Calculated properties

[r2SCAN+rVV10] CsAuO (I4/mmm, tetragonal), 300 K: lattice thermal conductivity κL = 1.5 W m-1 K-1, monoisotopic lattice thermal conductivity = 1.5 W m-1 K-1, lattice thermal conductivity κL for 100 nm grains = 1.2 W m-1 K-1, phonon thermal diffusivity Dph = 1.1 mm²/s, volumetric heat capacity at constant volume = 1.42 MJ/(m³ K), heat-capacity-weighted anharmonic linewidth-to-frequency ratio in percent = 2.5
[DFT (r2SCAN)] Eu₂(CN₂)Cl₂ (C2/m, monoclinic), 300 K: lattice thermal conductivity κL = 3.7 W m-1 K-1, monoisotopic lattice thermal conductivity = 3.7 W m-1 K-1, lattice thermal conductivity κL for 100 nm grains = 2.5 W m-1 K-1, phonon thermal diffusivity Dph = 2.3 mm²/s, volumetric heat capacity at constant volume = 1.64 MJ/(m³ K), heat-capacity-weighted anharmonic linewidth-to-frequency ratio in percent = 2.1
[r2SCAN+U] cobalt hydroxybromide (C2/m, monoclinic), 300 K: lattice thermal conductivity κL = 4.5 W m-1 K-1, monoisotopic lattice thermal conductivity = 4.5 W m-1 K-1, lattice thermal conductivity κL for 100 nm grains = 3.4 W m-1 K-1, phonon thermal diffusivity Dph = 1.9 mm²/s, volumetric heat capacity at constant volume = 2.37 MJ/(m³ K)
[r2SCAN+rVV10] K₃Ca₂UTe₆ (C2/m, monoclinic), 300 K: lattice contribution to the thermal conductivity parallel to a = 2.3 W m-1 K-1, phonon thermal conductivity along b = 1.9 W m-1 K-1, lattice thermal conductivity κl in the c direction = 1.6 W m-1 K-1
[DFT (r2SCAN)] alpha-sodium monouranate, 300 K: lattice thermal conductivity κL = 4.1 W m-1 K-1, monoisotopic lattice thermal conductivity = 4.1 W m-1 K-1, lattice thermal conductivity κL for 100 nm grains = 3.5 W m-1 K-1, phonon thermal diffusivity Dph = 1.7 mm²/s, volumetric heat capacity at constant volume = 2.48 MJ/(m³ K), heat-capacity-weighted anharmonic linewidth-to-frequency ratio in percent = 3.7
[r2SCAN+U] NiAs₂O₆ (P3̄1m, trigonal), 600 K: lattice contribution to the thermal conductivity parallel to a = 12 W m-1 K-1, phonon thermal conductivity along b = 12 W m-1 K-1, lattice thermal conductivity κl in the c direction = 7.0 W m-1 K-1
[DFT (r2SCAN)] hexagonal tantalum diboride, 600 K (remark: metallic, and in good metals electrons carry most of the heat; by r2SCAN, their part is 62 W/(m K) at 300 K; the lattice part leaves out scattering by electrons, so may be too high): lattice contribution to the thermal conductivity parallel to a = 21 W m-1 K-1, phonon thermal conductivity along b = 21 W m-1 K-1, lattice thermal conductivity κl in the c direction = 14 W m-1 K-1
[DFT (r2SCAN)] CdPt3O6 (Cmmm), at 300 K: lattice contribution to the thermal conductivity parallel to a = 40 W m-1 K-1, phonon thermal conductivity along b = 34 W m-1 K-1, lattice thermal conductivity κl in the c direction = 52 W m-1 K-1
[DFT (r2SCAN)] CaLa2S4 (I-42d), at 600 K: lattice thermal conductivity κL = 0.95 W m-1 K-1, monoisotopic lattice thermal conductivity = 0.96 W m-1 K-1, lattice thermal conductivity κL for 100 nm grains = 0.85 W m-1 K-1, phonon thermal diffusivity Dph = 0.55 mm²/s, volumetric heat capacity at constant volume = 1.73 MJ/(m³ K), heat-capacity-weighted anharmonic linewidth-to-frequency ratio in percent = 5.8
[DFT (r2SCAN)] AgGa₅Se₈ (C2, monoclinic), 300 K: lattice thermal conductivity κL = 2.7 W m-1 K-1, monoisotopic lattice thermal conductivity = 2.7 W m-1 K-1, lattice thermal conductivity κL for 100 nm grains = 1.5 W m-1 K-1, phonon thermal diffusivity Dph = 1.7 mm²/s, volumetric heat capacity at constant volume = 1.57 MJ/(m³ K), heat-capacity-weighted anharmonic linewidth-to-frequency ratio in percent = 1.3
[DFT (r2SCAN)] ilmenite-type ZnSnO3 (R-3), at 300 K: lattice contribution to the thermal conductivity parallel to a = 7.7 W m-1 K-1, phonon thermal conductivity along b = 7.7 W m-1 K-1, lattice thermal conductivity κl in the c direction = 5.9 W m-1 K-1
[r2SCAN+rVV10] ZnBeTe₂ (Pmc2₁, orthorhombic), 600 K: lattice contribution to the thermal conductivity parallel to a = 8.3 W m-1 K-1, phonon thermal conductivity along b = 7.1 W m-1 K-1, lattice thermal conductivity κl in the c direction = 6.8 W m-1 K-1
[r2SCAN+U] AgCuFeF₆ (C2/c, monoclinic), 300 K: lattice thermal conductivity κL = 1.2 W m-1 K-1, monoisotopic lattice thermal conductivity = 1.2 W m-1 K-1, lattice thermal conductivity κL for 100 nm grains = 1.1 W m-1 K-1, phonon thermal diffusivity Dph = 0.45 mm²/s, volumetric heat capacity at constant volume = 2.60 MJ/(m³ K), heat-capacity-weighted anharmonic linewidth-to-frequency ratio in percent = 5.9
[DFT (r2SCAN)] CuZnW₂O₈ (P1, triclinic), 600 K: lattice thermal conductivity κL = 2.4 W m-1 K-1, monoisotopic lattice thermal conductivity = 2.4 W m-1 K-1, lattice thermal conductivity κL for 100 nm grains = 2.1 W m-1 K-1, phonon thermal diffusivity Dph = 0.70 mm²/s, volumetric heat capacity at constant volume = 3.44 MJ/(m³ K), heat-capacity-weighted anharmonic linewidth-to-frequency ratio in percent = 5.2
[DFT (r2SCAN)] CuGa2AsSe2 (I-4m2), at 300 K: lattice thermal conductivity κL = 9.6 W m-1 K-1, monoisotopic lattice thermal conductivity = 9.7 W m-1 K-1, lattice thermal conductivity κL for 100 nm grains = 4.4 W m-1 K-1, phonon thermal diffusivity Dph = 5.4 mm²/s, volumetric heat capacity at constant volume = 1.76 MJ/(m³ K), heat-capacity-weighted anharmonic linewidth-to-frequency ratio in percent = 1.5
[DFT (r2SCAN)] BaPdWO₆ (P312, trigonal), 300 K: lattice contribution to the thermal conductivity parallel to a = 4.4 W m-1 K-1, phonon thermal conductivity along b = 4.4 W m-1 K-1, lattice thermal conductivity κl in the c direction = 2.6 W m-1 K-1
[DFT (r2SCAN)] RbNa₂AuO₂ (Pnnm, orthorhombic), 300 K: lattice thermal conductivity κL = 2.0 W m-1 K-1, monoisotopic lattice thermal conductivity = 2.0 W m-1 K-1, lattice thermal conductivity κL for 100 nm grains = 1.5 W m-1 K-1, phonon thermal diffusivity Dph = 0.99 mm²/s, volumetric heat capacity at constant volume = 1.97 MJ/(m³ K), heat-capacity-weighted anharmonic linewidth-to-frequency ratio in percent = 3.8
[DFT (r2SCAN)] ZnSnAsP (R3m, rhombohedral), 300 K: lattice contribution to the thermal conductivity parallel to a = 26 W m-1 K-1, phonon thermal conductivity along b = 26 W m-1 K-1, lattice thermal conductivity κl in the c direction = 9.6 W m-1 K-1; vs expt.: ZnSnAsP (alloy, I-42d): thermal conductivity 2.3 W/(m K) (300 K, flash thermal diffusivity)
[r2SCAN+U] BiCoIrO₆ (P4₂nm, tetragonal), 600 K: lattice contribution to the thermal conductivity parallel to a = 4.7 W m-1 K-1, phonon thermal conductivity along b = 4.7 W m-1 K-1, lattice thermal conductivity κl in the c direction = 5.1 W m-1 K-1
[r2SCAN+U] TmCrTeO₆ (P3̄1c, trigonal), 300 K: lattice contribution to the thermal conductivity parallel to a = 14 W m-1 K-1, phonon thermal conductivity along b = 14 W m-1 K-1, lattice thermal conductivity κl in the c direction = 12 W m-1 K-1
[DFT (r2SCAN)] La₆MgGe₂S₁₄ (P3, trigonal), 600 K: lattice thermal conductivity κL = 1.1 W m-1 K-1, monoisotopic lattice thermal conductivity = 1.1 W m-1 K-1, lattice thermal conductivity κL for 100 nm grains = 0.91 W m-1 K-1, phonon thermal diffusivity Dph = 0.67 mm²/s, volumetric heat capacity at constant volume = 1.70 MJ/(m³ K), heat-capacity-weighted anharmonic linewidth-to-frequency ratio in percent = 4.2
[r2SCAN+rVV10] ordered MgTe₀.₂₅Se₀.₇₅ (R3m, rhombohedral), 300 K: lattice thermal conductivity κL = 12 W m-1 K-1, monoisotopic lattice thermal conductivity = 13 W m-1 K-1, lattice thermal conductivity κL for 100 nm grains = 6.3 W m-1 K-1, phonon thermal diffusivity Dph = 8.5 mm²/s, volumetric heat capacity at constant volume = 1.38 MJ/(m³ K), heat-capacity-weighted anharmonic linewidth-to-frequency ratio in percent = 0.77
[DFT (r2SCAN)] monoclinic lanthanum monosilicate, 600 K: lattice thermal conductivity κL = 1.9 W m-1 K-1, monoisotopic lattice thermal conductivity = 1.9 W m-1 K-1, lattice thermal conductivity κL for 100 nm grains = 1.6 W m-1 K-1, phonon thermal diffusivity Dph = 0.72 mm²/s, volumetric heat capacity at constant volume = 2.57 MJ/(m³ K), heat-capacity-weighted anharmonic linewidth-to-frequency ratio in percent = 5.4
[DFT (r2SCAN)] indium beta-alumina (InAl₁₁O₁₇), 300 K: lattice contribution to the thermal conductivity parallel to a = 8.0 W m-1 K-1, phonon thermal conductivity along b = 8.0 W m-1 K-1, lattice thermal conductivity κl in the c direction = 3.8 W m-1 K-1
[r2SCAN+rVV10] MnPt3Se8 (R-3m), at 300 K: lattice contribution to the thermal conductivity parallel to a = 35 W m-1 K-1, phonon thermal conductivity along b = 35 W m-1 K-1, lattice thermal conductivity κl in the c direction = 2.3 W m-1 K-1
[r2SCAN+rVV10] SiAsS (P-1), at 300 K: lattice contribution to the thermal conductivity parallel to a = 7.4 W m-1 K-1, phonon thermal conductivity along b = 20 W m-1 K-1, lattice thermal conductivity κl in the c direction = 4.5 W m-1 K-1
[DFT (r2SCAN)] Na₄OI₂ (I4/mmm, tetragonal), 300 K: lattice thermal conductivity κL = 1.3 W m-1 K-1, monoisotopic lattice thermal conductivity = 1.3 W m-1 K-1, lattice thermal conductivity κL for 100 nm grains = 1.0 W m-1 K-1, phonon thermal diffusivity Dph = 0.80 mm²/s, volumetric heat capacity at constant volume = 1.59 MJ/(m³ K), heat-capacity-weighted anharmonic linewidth-to-frequency ratio in percent = 4.8
[r2SCAN+U] MnZr(AsO₄)₂ (I4̄m2, tetragonal), 600 K: lattice contribution to the thermal conductivity parallel to a = 3.3 W m-1 K-1, phonon thermal conductivity along b = 3.3 W m-1 K-1, lattice thermal conductivity κl in the c direction = 4.1 W m-1 K-1
[r2SCAN+rVV10] GaGeSb (P3̄m1, trigonal), 300 K (remark: metallic, and in good metals electrons carry most of the heat; the lattice part leaves out scattering by electrons, so may be too high): lattice contribution to the thermal conductivity parallel to a = 26 W m-1 K-1, phonon thermal conductivity along b = 26 W m-1 K-1, lattice thermal conductivity κl in the c direction = 22 W m-1 K-1
[DFT (r2SCAN)] rankinite (tricalcium disilicate), 600 K: lattice contribution to the thermal conductivity parallel to a = 1.4 W m-1 K-1, phonon thermal conductivity along b = 1.2 W m-1 K-1, lattice thermal conductivity κl in the c direction = 1.2 W m-1 K-1
[DFT (r2SCAN)] Ba6PtTi5O18 (P3m1), at 300 K: lattice contribution to the thermal conductivity parallel to a = 2.5 W m-1 K-1, phonon thermal conductivity along b = 2.5 W m-1 K-1, lattice thermal conductivity κl in the c direction = 2.2 W m-1 K-1
[r2SCAN+U] CaV₄O₉ (P4/n, tetragonal), 300 K: lattice contribution to the thermal conductivity parallel to a = 10 W m-1 K-1, phonon thermal conductivity along b = 10 W m-1 K-1, lattice thermal conductivity κl in the c direction = 4.4 W m-1 K-1